MgHgS2 (R3m) by r²SCAN => frequency of the lowest Γ-point optical mode (negative values denote imaginary frequencies) 45.01 cm⁻¹, in-plane (⊥ c) lattice thermal conductivity at 300 K 4.239 W/mK
HgGaSbTe (R3m), n-type conduction by HSE06+SOC => maximum power factor divided by relaxation time at 300 K with a Seebeck coefficient magnitude of at least 100 μV/K 0.57 ×10¹⁰ W/(m K² s)
Ba2PrNbO6 (R-3) by HSE06 (remark: 4f levels left out) => calculated E_gap 4.63 eV
chalcopyrite CdGeP2 (I-42d), -0.5% biaxial strain in the (001) plane by HSE06 => calculated E_gap 1.71 eV [observed: unstrained CdGeP2 (I-42d): band gap 1.8 eV]
GdCuO3 (Pnma) by r²SCAN => ΔE to next VB (same spin) 0.00 eV
orthorhombic B19 titanium nickelide by LDA (remark: doubtful: it includes the strain energy of another functional's geometry) => formation energy -0.39 eV per atom [observed: TiNi (phase not stated): formation enthalpy -66.53 kJ/mol, or -0.3448 eV/atom (298 K)]
BeCd2ZnAs8 (C222) by r2SCAN+rVV10 => atomic volume 22.0 Å³/atom
MgTiO2 (P6_3/mmc) by r²SCAN => formation energy -2.84 eV per atom
Na3YF7 (Cm) by HSE06 => calculated E_gap 0.00 eV
TlSn2VCl8 (P-1) by r2SCAN+SOC => spin magnetisation 0.07 T
LiCa2Rh3 (R-3m) by r²SCAN => ωp 4.48 eV, root-mean-square Fermi velocity 4.86 ×10⁵ m/s, ρ0λ product 14.5 ×10⁻¹⁶ Ω m², smallest principal plasma frequency 1.71 eV, ωp,max 5.35 eV, product of bulk resistivity and mean free path (ρ0λ) along the optimal axis 10.2 ×10⁻¹⁶ Ω m²
Zn4As2Se (Cmcm) by r2SCAN shifted to the HSE06 gap => n(0) 3.30, ε_inf 10.9, index of refraction at 589 nm 4.07, Δn (long-wavelength limit) 0.292, birefringence at a wavelength of 589 nm 0.455, energy at which direct absorption first reaches 1 per micrometre 1.43 eV
K2Mn(SO4)F3 (Pbcn) by r2SCAN+U => occupation n_3p per K atom 6.0, DOS-weighted average of E − E_VBM over occupied K 3p states -11.44 eV, occupation n_3d per Mn atom 4.8, DOS-weighted average of E − E_VBM over occupied Mn 3d states -3.60 eV, occupation n_3p per S atom 1.2, DOS-weighted average of E − E_VBM over occupied S 3p states -6.59 eV
InGa5N4 (Cm) by r²SCAN => D_calc 6.35 g/cm³, E_compound − E_competing phases 22 meV per atom, cohesive energy per atom 4.08 eV per atom, DOS(EF) 0.07 per eV per atom
SiTe4 (P-4) by diffusion Monte Carlo on cohesion (with LDA's fixed nodes) => cohesive energy E_coh from diffusion quantum Monte Carlo 2.79 eV per atom
Rb2O (111) [Fm-3m]/BaNiO3 (10-10) [P6_3/mmc] by r2SCAN+rVV10 with HSE06 band edges => valence band offset of Rb2O with respect to BaNiO3 1.71 eV, conduction band offset of Rb2O with respect to BaNiO3 1.26 eV
Zr2RuRh (P4/mmm) by r²SCAN => real relative permittivity (n² − k²) at 633 nm -0.18, imaginary relative permittivity (2nk) at 633 nm 16
ScSeCl (Pmmn), sheet, 2 layers by EV93 => calculated direct band gap 1.771 eV
W3B (Cmcm) by r²SCAN => unscreened Drude ħω_p 4.28 eV, minimum Drude plasma frequency over polarization directions 3.81 eV, solar absorptance of an opaque sample 40 %, visible light transmission (VLT) through a 10 nm film 17 %, width of the photon-energy range with hyperbolic dispersion 0.00 eV, average interband ε₂ between 800 and 2500 nm 47
Sr2ZnAsP (Cmc2_1), evaluated at temperature T = 600 K by r2SCAN+rVV10 => single-grain lattice thermal conductivity κl (a axis, 100 nm grain) 1.1 W/mK, single-grain lattice thermal conductivity κl (b axis, 100 nm grain) 0.48 W/mK, single-grain lattice thermal conductivity κl (c axis, 100 nm grain) 0.76 W/mK
osmium ditelluride (Pa-3) by r2SCAN+D4 => formation energy -0.16 eV per atom
PbIn2O5 (Cmcm) by G₀W₀@r2SCAN => calculated smallest vertical QP gap minus fundamental QP gap (G₀W₀ without e–h interaction) 0.18 eV
L12 Mn3Ir (Pm-3m) by r²SCAN => occupation n_3d per Mn atom 5.6, Mn 3d-band center vs. EF (occupied states) -3.26 eV, occupation n_5d per Ir atom 8.2, Ir 5d-band center vs. EF (occupied states) -3.11 eV
SrxCa1−xTa2O6 (x = 0.667) (Pnma), random substitutional alloy by HSE06 => calculated E_gap 4.96 eV
Ag2GeP2 (I-42d) by r²SCAN => mean atoms-in-molecules (AIM) charge on Ag 0.21 e, mean atoms-in-molecules (AIM) charge on Ge 0.79 e, mean atoms-in-molecules (AIM) charge on P -0.61 e
NaBa4B3N6 (Im-3m) by r²SCAN => ε_inf 4.04, lattice contribution to the static dielectric constant 12.5, index of refraction (n) 2.01, linear birefringence 0.000, below-gap reflectance 0.113, electronic polarizability αe 29.8 Å³ per formula unit
SrMg2F6(11-20) surface (P-31m), film thickness 5.2 Å by HSE06 => calculated direct band gap 8.319 eV
La2GeSe (Pmmn) by r2SCAN+rVV10 => shortest La–Ge bond length 3.01 Å, shortest La–Se bond length 3.08 Å
manganous oxide (Cm), under 6 GPa pressure by PET-OMat-S (machine-learned potential) (remark: doubtful: it relaxed to a cell whose proportions differ from the given one's by over 8%) => atomic volume 13.6 Å³/atom [observed: MnO (Fm-3m) at ambient pressure: volume 10.97 Å³/atom (diffraction)]
TlInBr3 (R3), Pb substituting for In (site 2 of 2), 1 in 6 by MACE-MPA-0 (machine-learned potential) => substitutional energy -0.10 eV
La2RuAgZn (P2_1/m) by r²SCAN => bulk elastic modulus 52 GPa
Cu2CdSiTeS3 (Cm) by AMSET without the carriers' screening of phonons (r2SCAN's bands fitted to HSE06's, with spin-orbit coupling) => μp at 600 K from AMSET 11 cm²/(V s), AMSET-calculated p-type power factor maximized over carrier concentration at 600 K 16.8 μW/(cm K²), S (AMSET, p = 10¹⁹ cm⁻³, T = 600 K) 487 μV/K, peak p-type ZT at 600 K with an assumed lattice thermal conductivity 0.68, AMSET-calculated p-type mobility at 600 K along the axis with the second-highest mobility 8 cm²/(V s), polar optical phonon scattering rate of holes in the pure crystal at 600 K 157.8 per ps